First-principles data

PdMoF8 in Ima2
functional: r2SCAN+U
V/N: 15.3 A^3/atom

Rb2LiYCl6 in Fm-3m
functional: r2SCAN+rVV10
D_calc: 2.96 g/cm^3
E_hull (compound itself excluded from the hull): 2 meV per atom
cohesive energy per atom: 4.03 eV/atom

AlBaGeH in P3m1, trigonal, under biaxial strain of +1% in the (0001) plane
functional: DFT-r2SCAN
V/N: 21.8 A^3/atom
experiment: unstrained AlBaGeH (P3m1): volume 21.32 Å³/atom (300 K, diffraction)

Ni7O8 in Fm-3m, cubic, u: 7.0, double counting: fixed, kelvin: 1200
functional: PBEsol+DMFT at 1200 K with U = 7 eV and a fixed double counting, paramagnetic
Eg (DMFT, paramagnetic): 0.4 eV
maximum single-axis long-lived local moment of the paramagnetic phase from DMFT: 1.8 μB
largest instantaneous local magnetic moment along one axis from DMFT: 1.83 μB

Co3S8V3 in R-3m, rhombohedral
functional: DFT-r2SCAN
V/N: 16.8 A^3/atom

BO3Tl3 in P63/m, hexagonal
functional: DFT-r2SCAN
conduction-band density of states effective mass: 0.39 mₑ
lightest principal electron mass: 0.35 mₑ
m*e along the heaviest axis: 0.49 mₑ
energy of the next band above the CBM at the same k-point, relative to the CBM: 0.26 eV
valence-band DOS effective mass: 2.65 mₑ
smallest principal effective mass of holes: 1.21 mₑ

Mg3O4Zn in Pm-3m, cubic, under biaxial strain of -2% in the (001) plane
functional: DFT-PBE
elastic strain energy: 7.675 meV per atom
mean biaxial stress (tension positive): -6.385 GPa

NiAs-type MnSe
functional: DFT-HSE06
net spin moment: 0.00 μB/atom

K2PtC2 in P-3m1
functional: DFT-PBE
computed band gap Eg: 0.96 eV

As2BaHg2 in I4/mmm, tetragonal, under uniaxial strain of -2.4% in the [110] direction
functional: DFT-PBEsol
computed band gap Eg: 0.00 eV

Zn2InGe2As5 in C2221
functional: r2SCAN+rVV10 with independent particles and HSE06's gap, at long wavelengths
IPA birefringence Δn(0) in the static limit: 0.030
static refractive index in the independent-particle approximation: 3.49

Al4As3P in R3m, rhombohedral
functional: DFT-PBEsol
average electron effective mass: 0.31 mₑ

LiPtIn2 in Fm-3m
functional: DFT-r2SCAN
average DOS within approximately ±0.2 eV of the Fermi level: 0.221 states/eV per atom
average Fermi velocity: 12.19 10⁵ m/s

Sr3ZnSb2O9 in P-3m1
functional: r2SCAN, averaged at 300 K
direction-averaged hole mass: 1.80 mₑ

Mo2P in Amm2
functional: DFT-r2SCAN
formation enthalpy: -0.31 eV/atom

FeLi2MnO4 in P-1, triclinic
functional: r2SCAN+U
V/N: 9.0 A^3/atom